Calculated properties

compound; symmetry; case; experimental value; method; remark; result
Hf6In5Ta; Cmmm, No. 65; -; -; r²SCAN; -; mean interband ε″ (800–2500 nm) 41
Cu2Li2S4Ti; I-42m, No. 121; -; -; r²SCAN; -; electron effective mass 2.60 m_0
O6Ti2W; P2/m, No. 10; -; -; r2SCAN+U; -; volume per atom 10.9 Å^3/atom
CsSe4Tb; P4/nbm, No. 125; -; -; r2SCAN+rVV10; 4f levels left out; "energy above the convex hull 0.0 meV/atom; ρ_calc 5.76 g cm⁻³"
BBa4Mn3O10; Amm2, No. 38; -; -; r2SCAN+U; -; "antiferromagnetic-to-paramagnetic transition temperature 101 K; mean-field transition temperature TMF 229 K; Weiss temperature θW 72 K; magnon bandwidth W 52 meV; fastest spin-wave speed 5.3 km s⁻¹; magnon velocity (minimum) 3.1 km s⁻¹"
Cd3MgSTe3; R3m, No. 160; -; -; HSEsol; -; computed lowest direct band-gap energy E_dir 1.229 eV
CaFS; Cmce, No. 64; -; -; r2SCAN + SOC; -; "VB spin splitting 0.00 meV; valence-band spin-splitting coefficient α 0.00 eV Å; SOC-induced conduction-band spin splitting 0.00 meV; conduction band spin splitting parameter αc 0.00 eV Å"
KNdGeS4; P21; -; -; r2SCAN and r2SCAN+rVV10; -; low-frequency dielectric constant 9.5
Ru5Si2SnY2; P4/mbm, No. 127; -; -; r²SCAN; -; volume per atom 16.4 Å^3/atom
IrMg5Pd4; P4/mmm, No. 123; -; -; r²SCAN; -; "elastic stiffness C11 139 GPa; elastic stiffness C12 115 GPa; elastic stiffness C13 83.9 GPa; elastic stiffness C33 181 GPa; elastic stiffness C44 65.1 GPa; elastic stiffness C66 75.9 GPa"
Ge3H2K3O10Tb; Pnma, No. 62; -; -; r²SCAN; 4f levels left out; "energy above the convex hull 0.0 meV/atom; ρ_calc 3.86 g cm⁻³"
AgCuFr2Se4Ti; C222, No. 21; constrained to the Fr2CuAgTiTe4 lattice; -; PET-MAD-S 1.6+D3(BJ) (machine-learned potential); -; lowest zone-centre optic mode frequency (negative when imaginary) -29.63 cm⁻¹
MnSiTb; P4/nmm, No. 129; -; volume 19.09 Å³/atom (diffraction); r²SCAN; -; volume per atom 19.4 Å^3/atom
CsYO2; P63/mmc; -; -; r2SCAN+rVV10; -; "ρ_calc 5.79 g cm⁻³; E_compound − E_competing phases -61 meV/atom; E_coh 5.68 eV/atom"
Ag3F3O3Se; R3, No. 146; -; -; r²SCAN; -; "modulus of rigidity (G) 10.2 GPa; Young's modulus of elasticity 29.2 GPa; Poisson's ratio ν 0.43; ρ_calc 6.37 g cm⁻³; K 53.0 GPa; universal anisotropy index (5G_V/GR + KV/KR − 6) 1.7"
NaCl-type BaTe; -; -; -; GGA-PBEsol; -; ω_max(Γ) of the simulation cell 103.1 cm⁻¹
FeO6Sm3; Cmc2_1, No. 36; -; -; r2SCAN+U; -; Fe local moment (4f moments not included) 3.74 μ_B
K3MnTe6Zr2; C2/m, No. 12; -; -; HSE; -; computed VBM–CBM gap 0.67 eV
Al2Ga4S3Te3; Cm, No. 8; -; -; rev-vdW-DF2; -; electron effective mass 0.27 m_0
Ag2Cl2ITl; P2_1/m, No. 11; -; -; r2SCAN+rVV10; -; "hole effective mass along b 1.9 m_0; effective mass of holes at 12° to the a-axis 2.4 m_0; valence-band hole effective mass at an angle of 12° to the reciprocal axis c* 4.9 m_0"
KO7SeV2; Pnma, No. 62; -; -; r2SCAN+U; -; "average partial charge on potassium by Bader partitioning 0.90 e; average partial charge on vanadium by Bader partitioning 2.24 e; average partial charge on selenium by Bader partitioning 2.13 e; average partial charge on oxygen by Bader partitioning -1.07 e"
InGaAs2; I-42d; Ga on In's site, in the growth that favours it most; -; r2SCAN+rVV10 with HSE06 band edges; -; formation energy (EF = Eg/2) 0.09 eV
AsF6K; R-3, No. 148; holes in the valence band; -; r2SCAN + SOC; The holes are so heavy that they may hop rather than move in bands, which the calculation assumes; "thermoelectric power (TEP) at 900 K with doping of 1e+18 per cubic centimetre 912 uV/K; thermoelectric power (TEP) at 900 K with doping of 1e+19 per cubic centimetre 714 uV/K; thermoelectric power (TEP) at 900 K with doping of 1e+20 per cubic centimetre 515 uV/K; thermoelectric power (TEP) at 900 K with doping of 1e+21 per cubic centimetre 318 uV/K"
CsSbCl6; C2/c; -; -; r2SCAN + SOC; -; "VB spin splitting 0.00 meV; valence-band spin-splitting coefficient α 0.00 eV Å; SOC-induced conduction-band spin splitting 0.00 meV; conduction band spin splitting parameter αc 0.00 eV Å"